| formula | space group | theory | remark | result | experiment |
|---|---|---|---|---|---|
| Cu4O | No. 10 | r2SCAN meta-GGA | - | site magnetic moment (max.) 0.58 μ_B; magnetization 0.00 T; absolute spin polarisation at the Fermi level 0.00 %; ferromagnetic stabilization energy relative to the lowest competing magnetic order -36.3 meV per magnetic atom | - |
| Mn11Sn8 | No. 62 | r2SCAN meta-GGA | - | site magnetic moment (max.) 3.99 μ_B; magnetization 1.31 T; absolute spin polarisation at the Fermi level 41 %; ferromagnetic stabilization energy relative to the lowest competing magnetic order 8 meV per magnetic atom | - |
| ZrFe4Si2 | No. 58 | r2SCAN meta-GGA | - | site magnetic moment (max.) 2.58 μ_B; magnetization 1.15 T; absolute spin polarisation at the Fermi level 4 %; ferromagnetic stabilization energy relative to the lowest competing magnetic order 4 meV per magnetic atom | - |
| VCrZn | P4/nmm | r2SCAN meta-GGA | - | site magnetic moment (max.) 2.76 μ_B; magnetization 0.00 T; absolute spin polarisation at the Fermi level 0.00 % | - |
| Ba2NdRuO6 | C2/m | r2SCAN meta-GGA | 4f moments left out | site magnetic moment (max.) 1.60 μ_B; magnetization 0.00 T; ferromagnetic stabilization energy relative to the lowest competing magnetic order -40 meV per magnetic atom | Ba2NdRuO6 (P21/c): ordered moment = 2.3 μB (powder, for Nd, 7 K, neutron diffraction) |
| Ba3RhAs3 | No. 216 | r2SCAN meta-GGA | the magnetic order is undecided | site magnetic moment (max.) 0.20 μ_B; magnetization 0.02 T; absolute spin polarisation at the Fermi level 89 %; ferromagnetic stabilization energy relative to the lowest competing magnetic order 2 meV per magnetic atom | - |
| Sr3Y2Si3 | No. 64 | r2SCAN meta-GGA | the magnetic order is undecided | site magnetic moment (max.) 0.08 μ_B; magnetization 0.04 T; absolute spin polarisation at the Fermi level 35 % | - |
| CuFeS2 | P-4m2 | r2SCAN meta-GGA | - | site magnetic moment (max.) 3.37 μ_B; magnetization 0.00 T; ferromagnetic stabilization energy relative to the lowest competing magnetic order -411 meV per magnetic atom | CuFeS2 (chalcopyrite, I-42d): ordered moment = 3.9 μB (for Fe) |
| Mn2SiS4 | No. 62 | DFT (PBEsol) | - | site magnetic moment (max.) 4.03 μ_B; magnetization 0.00 T; ferromagnetic stabilization energy relative to the lowest competing magnetic order -172 meV per magnetic atom | - |
| Fe4Be21B3 | No. 166 | r2SCAN meta-GGA | the magnetic order is undecided | site magnetic moment (max.) 2.45 μ_B; magnetization 0.19 T; absolute spin polarisation at the Fermi level 42 %; ferromagnetic stabilization energy relative to the lowest competing magnetic order 0.0 meV per magnetic atom | - |
| Ba5Sc2NbO9Br2 | No. 99 | r2SCAN meta-GGA | the magnetic order is undecided | site magnetic moment (max.) 0.31 μ_B; magnetization 0.02 T; absolute spin polarisation at the Fermi level 79 %; ferromagnetic stabilization energy relative to the lowest competing magnetic order 0.0 meV per magnetic atom | - |
| MoP2O6 | No. 15 | r²SCAN+U | the magnetic order is undecided | site magnetic moment (max.) 2.19 μ_B; magnetization 0.27 T; ferromagnetic stabilization energy relative to the lowest competing magnetic order -1 meV per magnetic atom | - |